Calculated properties

Within r2SCAN+rVV10 with HSE06 band edges, Fm-3m CrN(100) covered by Fdd2 Ba3P4(110) is found to have a barrier height for holes going from Ba3P4 to CrN of 0.62 eV and a barrier height for electrons going from CrN to Ba3P4 of 0.07 eV.
Y6Mg23S (space group Fm-3m) was studied in r2SCAN, where its plasma frequency equals 2.33 eV, its Fermi velocity v_F (rms) equals 2.97 ×10⁵ m/s and its λ × ρ_0 equals 30.9 ×10⁻¹⁶ Ω m².
Within r2SCAN, Ba4Pu3O10 (space group I4/mmm) is found to have an energy above the convex hull of 34 meV/atom, an E_coh per atom of 5.96 eV per atom, a ρ of 8.00 g/cc and an energy of formation including the spin-orbit interaction of -3.252 eV per atom.
Within r2SCAN, the (001) face of Ba2CuSi2O7 (space group P-421m) (top layer 2 Ba, then 2 O) is found to have an average surface stress (f_xx + f_yy)/2 (positive in tension) of -0.6 N/m.
Cs2PaS3 (space group Cmcm) was studied in r2SCAN+rVV10 shifted to the HSE06 gap, where its calculated optical absorption onset relative to E_g equals 0.01 eV, its direct absorption edge (α = 10 μm⁻¹) equals 2.19 eV, its linear absorption coefficient (direct transitions, 589 nm) equals 2.6 per μm and its ideal solar cell efficiency η (thickness L = 0.5 μm, direct absorption) equals 18.6 %.
LiVMoO4Cl (space group P21/m) was studied in r2SCAN+U, where its shortest Mo–O bond length equals 1.75 angstrom, its shortest V–O bond length equals 2.02 angstrom, its shortest Li–O bond length equals 2.07 angstrom and its shortest V–Cl bond length equals 2.50 angstrom.
Within r2SCAN with HSE06 band edges, In2AsP(001) contacted by TiN (remark: this method failed a lab check: a barrier's change between two contacts on one III–V crystal; this method failed a lab check: a barrier's change between two nitrides or other such compounds on Si or Ge) is found to have an E_c − E_F at the interface of -0.0900 eV and an E_F − E_v at the interface of 0.841 eV.
Yb2NiPdSb2 (space group P-4m2) was studied in mBEEF (remark: 4f moments left out), where its DOS within ~0.2 eV of E_F equals 0.707 states/eV per atom and its largest single-site spin moment (m_max) equals 0.000 Bohr magnetons.
Within r2SCAN shifted to the HSE06 gap+SOC, TlBiCu2Cl6 (space group R-3) is found to have a calculated optical absorption onset relative to E_g of 0.07 eV, a direct absorption edge (α = 10 μm⁻¹) of 2.69 eV, a linear absorption coefficient (direct transitions, 589 nm) of 0.00 per μm and an ideal solar cell efficiency η (thickness L = 0.5 μm, direct absorption) of 11.3 %.
Within r2SCAN, ScRh2B3 (space group Cmcm) is found to have a real part of the dielectric function at 633 nm of 8.1 and an imaginary relative permittivity (2nk) at 633 nm of 22.
Within r2SCAN shifted to the HSE06 gap, K3InC12O12F18 (space group P-3) is found to have a n(0) of 1.44, a high-frequency dielectric constant of 2.08, an index of refraction at 589 nm of 1.45, an optical anisotropy Δn in the long-wavelength limit of 0.027, a refractive-index anisotropy at 589 nm of 0.028 and an Abbe value of 69.
N replacing S (N_S) in oldhamite (CaS) was studied in r2SCAN with HSE06 band edges (remark: further charges may be stable), where its emission linewidth at 300 K for electron capture by the 0 charge state equals 0.49 eV.
Within r2SCAN, Ni6Sn2B (space group Fm-3m) is found to have an electron occupation of the 2p subshell per boron atom of 2.7 and an occupied B 2p band center relative to the Fermi level of -4.97 eV.
Within Boltzmann equation in r2SCAN, thortveitite-type Lu2Si2O7 is found to have a Wigner coherence term as a fraction of the total lattice thermal conductivity at 300 K (r2SCAN, Boltzmann transport) of 2.43 %, a κ_ph anisotropy ratio (max/min, 300 K, r2SCAN-BTE) of 1.59, a lattice thermal conductivity along the least conductive direction at 300 K (r2SCAN) of 7.07 W/(m·K), an average phonon linewidth-to-frequency ratio at 300 K from the Boltzmann transport equation with r2SCAN of 1.64 % and an isotropic average of the lattice thermal conductivity tensor at 300 K (Boltzmann transport, r2SCAN meta-GGA) of 9.22 W/(m·K). Measurements on it find a thermal conductivity of 8.7 W/(m K) (polycrystal, 295 K, steady-state thermoreflectance).
Within r2SCAN, Mg2Ta2O7 (space group P-1) is found to have a constant-volume specific heat capacity at 298 K of 0.387 kJ/(kg K).
Within r2SCAN+rVV10, Rb3YAc2Te6 (space group C2/m) is found to have an electron occupation of the 4p subshell per rubidium atom of 6.0, a barycentre of the filled part of the Rb 4p band referenced to the valence band edge E_v of -10.75 eV, an electron occupation of the 4d subshell per yttrium atom of 1.7, an electron occupation of the 6d subshell per actinium atom of 1.8, an electron occupation of the 5f subshell per actinium atom of 0.4 and a barycentre of the filled part of the Ac 5f band referenced to the valence band edge E_v of -1.99 eV.
Ta4NbW (space group P4/mmm) was studied in r2SCAN, where its density of states at the Fermi energy including spin-orbit interaction equals 1.06 per eV per atom and its SOC-corrected cohesive energy equals 7.37 eV per atom.
Zr2PdPt3Al2 (space group P3m1) was studied in PBEsol, where its C33 equals 311.2 GPa, its C44 equals 57.72 GPa, its polycrystalline Poisson's ratio ν (Hill average) equals 0.342, its speed of sound (longitudinal, polycrystalline) equals 4.888 km/s, its polycrystalline transverse sound velocity equals 2.397 km/s and its Debye characteristic temperature from elastic data equals 312.6 K.
Within r2SCAN+rVV10, Ta3Bi (space group Pm-3n) is found to have a total magnetic moment per atom of 0.0 Bohr magnetons per atom.
Within r2SCAN with HSE06 band edges, antisite S on the In sublattice (S_In) in cubic ZnIn2S4 (space group Fd-3m) (in the growth regime where the defect forms most readily) is found to have a defect formation energy of the +1 charge state for E_F at the valence band edge of 1.16 eV, a defect formation energy of the 0 charge state for E_F at the valence band edge of 2.28 eV and a defect formation energy of the -1 charge state for E_F at the valence band edge of 4.07 eV.
Within LDA, USb2 (space group P4/nmm) (remark: not the ground state; doubtful: differences from other cells or methods may come from unequal k-meshes, smearings or other settings) is found to have a spin polarisation near the Fermi level of 82.91 %.
pseudocubic Si3P4 (space group P-43m) was studied in r2SCAN, where its mean Bader effective charge Q_B of Si equals 1.99 e and its mean Bader effective charge Q_B of P equals -1.49 e.
Within HSE06, HfVF6 (space group Fm-3m) is found to have a total magnetic moment per atom of 0.4 Bohr magnetons per atom.
Lu3O4Br (space group P4/mmm) (keeping the La3O4Br lattice) was studied in DD-r2SCANH, where its calculated min. direct gap equals 4.841 eV.